Computed values

Calculations on Ti<sub>3</sub>NbIn (Cmcm) with r2SCAN meta-GGA yield a computed electronic band gap of 0.00 eV.

Calculations on 2H-MoTe2 (P63/mmc) with DD-r2SCANH yield a computed electronic band gap of 1.12 eV. Measurements on MoTe2 (P63/mmc) find a band gap of 0.88 eV (2H, 300 K, infrared measurement at ambient conditions).

With HSE06 hybrid DFT, we obtain for an interstitial F atom (F<sub>i</sub>) in amorphous Hf<sub>0.1667</sub>Si<sub>0.1667</sub>O<sub>0.6667</sub> (site-averaged, E<sub>F</sub> at the VBM, chemical potential referenced to molecular F<sub>2</sub>) (remark: this method failed its lab check; a learned potential made the glass) a defect formation enthalpy in charge state -1 of 0.20 eV.

Calculations on LiSrLaTi<sub>3</sub>O<sub>9</sub> (P3m1) with r2SCAN meta-GGA yield a volume per atom of 11.8 A^3/atom.

With r2SCAN + spin-orbit coupling, we obtain for conduction electrons in Ag<sub>2</sub>SnTeSe<sub>2</sub> (Cmc2<sub>1</sub>) (remark: The undoped crystal's own electrons and holes change the coefficient by 10 μV/K or more up to 10¹⁸ per cm³ at 600 K and up to 10¹⁹ at 900 K, and the second set's often at heavier doping and lower temperature too. Those values hang on the gap, and on giving electrons and holes the same relaxation time. r2SCAN usually makes a gap too narrow. HSE06 gives these bands a gap of 0.63 eV) a maximum power factor per unit relaxation time (PF/τ) for Seebeck magnitudes ≥ 100 μV/K at 600 K of 2.3 ×10¹⁰ W/(m K² s) and a maximum power factor per unit relaxation time (PF/τ) for Seebeck magnitudes ≥ 100 μV/K at 900 K of 5.3 ×10¹⁰ W/(m K² s).

Calculations on LuNi<sub>5</sub> (P6/mmm) (+3% [0001] uniaxial strain, lateral dimensions fixed) with r2SCAN meta-GGA yield a total magnetic moment per atom of 0.31 Bohr magnetons per atom.

Calculations on RbNdO<sub>2</sub> (R-3m) with r2SCAN meta-GGA yield a F<sub>vib</sub>(50 K) of 40 meV/atom, a F<sub>vib</sub>(100 K) of 37 meV/atom, a F<sub>vib</sub>(200 K) of 20 meV/atom, a F<sub>vib</sub>(298 K) of -6 meV/atom, a F<sub>vib</sub>(600 K) of -128 meV/atom and a F<sub>vib</sub>(1000 K) of -348 meV/atom.

With DFT (PBEsol), we obtain for monoclinic lithium carbonate (remark: of the electrons alone, at long wavelengths) a n of 1.56 and a birefringence δ of 0.156. In experiments on it, the refractive index is 1.43 (monoclinic, at 589 nm, lower of two listed values).

Calculations on antisite Mg on the Ta sublattice (MgTa) in Mg<sub>2</sub>TaN<sub>3</sub> (C2/m) (at the defect's most favorable μ limit) with r2SCAN with HSE06 band edges (remark: further charges may be stable) yield a formation energy in the 0 charge state with the Fermi level at the valence band maximum of 4.49 eV, a formation energy in the -1 charge state with the Fermi level at the valence band maximum of 4.50 eV, a formation energy in the -2 charge state with the Fermi level at the valence band maximum of 4.51 eV and a formation energy in the -3 charge state with the Fermi level at the valence band maximum of 4.54 eV.

With r2SCAN meta-GGA, we obtain for Gd3BiRu4O14 (R-3m) an unsigned on-site spin magnetic moment (Gd, w/ SOC) of 6.80 μB and an unsigned on-site spin magnetic moment (Ru, w/ SOC) of 1.12 μB.

With r2SCAN with HSE06 band edges, we obtain for La on Ca's site in orthorhombic Ca2Si (Pnma) (site 4c at 0.02 0.25 0.18, in the growth that favours it most) (remark: further charges may be stable) a defect formation energy E^f for a mid-gap Fermi level of 0.12 eV.

With HSE06+D3, we obtain for HfTe2I2 (P-1) a computed electronic band gap of 1.57 eV.